DFT results

Crystal & Symmetry & Case & Functional & Result & measured \\
\hline
SnCu$_{2}$Cl$_{6}$ & - & Pd on the Cu site in a sheet, substituted fraction x = 1/8 & HSE12s & calculated gap between filled and empty levels 2.118 eV; net spin moment of the cell 1 μB; largest spin moment on one atom 0.872 μB & - \\
In$_{5}$Ag$_{2}$Ca & Immm & - & r²SCAN & colour CIELAB (L*) 89; colour CIELAB (a*) 1; colour CIELAB (b*) 3; colour CIELAB (C*) 3 & - \\
In$_{21}$Pd$_{10}$La$_{4}$ & C2/m & - & r²SCAN & volume 21.8 Å³ per atom & volume = 21.19 Å³/atom (diffraction) \\
Sr4CeTh3P8 & R-3m & - & r2SCAN+rVV10 & nearest neighbours (Ce–P) 2.88 Å; nearest neighbours (Th–P) 2.91 Å; nearest neighbours (Sr–P) 3.11 Å & - \\
CuHf$_{4}$Si$_{4}$ & C2/m & - & r²SCAN & mean Bader basin volume (Hf) 14.6 Å³; mean Bader basin volume (Cu) 14.2 Å³; mean Bader basin volume (Si) 18.6 Å³ & - \\
ZnSr$_{2}$Na$_{2}$ & I4/mmm & - & r²SCAN & formation energy -0.08 eV per atom & - \\
CuHf$_{4}$Sc & P4/mmm & - & r²SCAN & phonon-limited resistivity at 300 K 74.4 μΩ cm & - \\
CsAg5Te3 & P42/mnm & - & r2SCANh & formation energy -0.41 eV per atom & - \\